Crystal, Symmetry, System, Functional, Volume [Å³ per atom], experiment
Hf₂Co₃Si, #194, -, r2SCAN meta-GGA, 13, -
MgIr₈, #139, -, DFT (PBEsol), 14, -
zircon-type LuPO₄, -, -, DFT (PBEsol), 11, volume 11.45 Å³/atom (diffraction)
MgAu2, Fd-3m, -, EAM (force field), 19, -
ZnO, -, at 8 GPa, DFT (PBEsol), 11, ZnO (P63mc) at ambient pressure: volume 11.80 Å³/atom (diffraction)
cubic SrF₂, #225, -, DFT (PBEsol), 16, volume 15.54 Å³/atom (diffraction)
face-centered cubic Sr, -, -, MACE-MPA-0 (machine-learned potential), 55, volume 56.32 Å³/atom (diffraction)
Si2O3Br2, I213, -, r2SCAN meta-GGA, 23, -